formula  symmetry  functional  est. first 4f-to-5d transition energy of Ce(III) in absorption [eV]
CaY3Si8CN13  P3  r²SCAN+U ΔSCF, scaled to measurement  2.28
Lu3YO6  Ia-3  r²SCAN+U ΔSCF, scaled to measurement  2.44
Li10BaLa4Al4SiO20  Cm  PBEsol ΔSCF, scaled to measurement  3.25
Cs2NaGdHF5  I4mm  r²SCAN+U ΔSCF, scaled to measurement  3.42
Li6BaCa3P2N8  P21/c  r²SCAN+U ΔSCF, scaled to measurement  1.48